Computed values

ScPtPd2 (P4/mmm, No. 123), under an applied pressure of 10 GPa by DFT (r2SCAN) => lattice parameter a 3.920 Å, cell length c 3.888 Å, mass density 12.59 g cm⁻³, average distance from each atom to its closest neighbor 2.761 Å, shortest Sc nearest-neighbour distance 2.761 Å, longest center-to-vertex distance in the Sc coordination polyhedron 2.772 Å
PdCu2Te6 (P-31m, No. 162), biaxial ε∥ = +0.5%, (0001) plane by DFT (r2SCAN) => lattice parameter a 7.013 Å, cell length c 5.109 Å, mass density 7.625 g cm⁻³, average distance from each atom to its closest neighbor 2.710 Å, shortest Cu nearest-neighbour distance 2.714 Å, longest center-to-vertex distance in the Cu coordination polyhedron 2.714 Å
Cs3KS2 (P-4m2) by DFT (r2SCAN) => lattice parameter a 5.667 Å, cell length c 8.007 Å, mass density 3.241 g cm⁻³, average distance from each atom to its closest neighbor 3.453 Å
SrMgCu2Ga2 (C2/m, No. 12), In substituting for Mg, 1/4 substitution by DFT (r2SCAN) => lattice parameter a 7.442 Å, b-axis lattice constant 4.297 Å, cell length c 7.356 Å, average nearest-neighbor distance at the 12-coordinate dopant site 2.837 Å, atomic volume change ΔΩ/Ω0 0.476 %
InGaSSe (P63mc) by HSE06+D3 => lattice parameter a 3.790 Å, cell length c 16.65 Å, mass density 4.737 g cm⁻³, average distance from each atom to its closest neighbor 2.491 Å, shortest Se nearest-neighbour distance 2.587 Å, longest center-to-vertex distance in the Se coordination polyhedron 2.587 Å
InSb2S4Cl (C2/m, No. 12) by SCAN => lattice parameter a 20.121 Å, b-axis lattice constant 3.862 Å, cell length c 11.632 Å, lattice angle β 118.70 degrees; vs observed: a = 19.877, b = 3.852, c = 11.484 Å (293 K, X-ray diffraction, on the paper's own axes)
Zr4MoGe3 (I4/mcm, No. 140) by DFT (r2SCAN) => lattice parameter a 10.55 Å, cell length c 5.308 Å, mass density 7.625 g cm⁻³, average distance from each atom to its closest neighbor 2.732 Å, mean nearest-neighbour (NN) distance of molybdenum for a coordination number of 6 2.662 Å
Cs2PtF4Cl2 (I4/mmm, No. 139), -1% uniaxial deformation along [001] by DFT (r2SCAN) => lattice parameter a 7.065 Å, cell length c 8.226 Å, mass density 4.917 g cm⁻³, average distance from each atom to its closest neighbor 2.331 Å, shortest Cl nearest-neighbour distance 2.316 Å, longest center-to-vertex distance in the Cl coordination polyhedron 2.316 Å